Simulation summary

DFT-r2SCAN gives CdGa2SnP4 (P-42m) an average volume per atom of 23 A^3/atom. Experimentally, K2SiO3 (P21/c) has a volume of 16.80 Å³/atom (diffraction). vdW-DF2 gives K2SiO3 (P2_1/c) an average volume per atom of 17 A^3/atom. DFT-r2SCAN predicts that BaLaMg2Rh (P4/mmm) has an average volume per atom of 30 A^3/atom. DFT-r2SCAN gives Li2CuSbS4 (I-42m) an average volume per atom of 21 A^3/atom. rVV10 predicts that Ta3MnS8 (R-3m) has an average volume per atom of 20 A^3/atom. DFT-r2SCAN gives Er3CuSnS7 (P63) an average volume per atom of 21 A^3/atom. DFT-r2SCAN gives WB6O12 (R-3) an average volume per atom of 13 A^3/atom. r2SCAN+rVV10 predicts that Fr2CuAsI6 (Fm-3m) has an average volume per atom of 38 A^3/atom.